Calculated properties

| Formula | Space group | System | expt. | Functional | Remark | Result |
|---|---|---|---|---|---|---|
| orthorhombic silicon diphosphide | Pbam | carbon replacing phosphorus (C_P), 4h site at (0.04, 0.88, 0.5), under the most favorable growth conditions for the defect | - | r2SCAN+rVV10 with HSE06 band edges | - | formation energy (EF = Eg/2) 1.72 eV |
| KTlSeO4 | Cmcm | - | - | r²SCAN | - | formation energy per atom -1.2 eV/atom |
| trigonal Y9In3N2 | P-3m1 | - | - | r²SCAN | - | G 43.8 GPa; elastic modulus (E) 109 GPa; Poisson ratio (ν) 0.25; density 5.71 g/cc; K 71.5 GPa; universal anisotropy 0.19 |
| orthorhombic CsRbPdF4 | Pmmm | - | - | HSE06 | - | theoretical band gap 4.0 eV |
| orthorhombic In8P3Sb5 | C222 | - | - | r²SCAN | - | formation energy per atom 0.1 eV/atom |
| BaO(100) covered by NbBO4(110) | - | - | - | r2SCAN+rVV10 with HSE06 band edges | - | VBO (NbBO4 relative to BaO) -3.16 eV; CBO (NbBO4 relative to BaO) -2.08 eV |
| monoclinic Ba6Y2Co4O15 | P2/c | - | - | r2SCAN+U | - | EFG Vzz (Y) 5.45 ×10²¹ V/m²; ηQ(Y) 0.85 |
| tetragonal Mg3TiIr4 | P4/mmm | - | - | r²SCAN | - | ħω_p 6.16 eV; square root of the mean-square Fermi velocity 7.98 ×10⁵ m/s; electrical resistivity times electron MFP 10.9 ×10⁻¹⁶ Ω m²; min. plasma freq. 6.10 eV; max. plasma freq. 6.29 eV; ρ × λ (best axis) 10.8 ×10⁻¹⁶ Ω m² |
| P21/m ZrS3(001) on P-4m2 CdZnTe2(112) [zincblende (110)] | - | - | - | r2SCAN+rVV10 | - | work per unit area to separate the interface into two free surfaces 0.22 J/m2; shortest distance across the interface 3.65 Å; interface dipole barrier -0.04 eV |
| triclinic Na2Ba2UO2S4 | P-1 | uniaxially strained by +1.2% along [001] | unstrained Na2Ba2UO2S4 (P-1): volume 22.92 Å³/atom (100 K, diffraction) | PBEsol | - | average volume per atom 23 Å3/atom |
| triclinic C21H16O2S | P1 | - | - | r2SCAN+rVV10 | - | S 3p orbital occupancy per atom 4.0; DOS-weighted average of E − E_VBM over occupied S 3p states -2.02 eV |
| rhombohedral ZnGe(SO4)3 | R3c | - | - | r²SCAN | - | nearest-neighbour bond length d(S–O) 1.44 Å; nearest-neighbour bond length d(Ge–O) 1.87 Å; nearest-neighbour bond length d(Zn–O) 2.06 Å |
| film of MgCl2(0001) on DyCl3(010) | - | - | - | r2SCAN+rVV10 | - | work per unit area to separate the interface into two free surfaces 0.166 J/m2; shortest distance across the interface 3.23 Å; interface dipole barrier 0.0502 eV |
| monoclinic TlPdF4 | C2/c | - | - | r²SCAN | - | energy above hull (E_hull) 27 meV per atom; energy of cohesion 3.31 eV/atom; density 6.85 g/cc; E_form (SOC) -1.668 eV/atom |
| monoclinic perovskite bismuth manganese trioxide | C2/c | - | - | r2SCAN+D4 | the same as without the splitting, since it is a metal in r²SCAN+D4 | highest zone-centre mode frequency (LO/TO splitting included) 555 cm^-1 |
| tetragonal Sr2Ni4Ga3Sn | P-4m2 | - | - | r²SCAN | - | N(EF) with SOC 0.56 per eV per atom |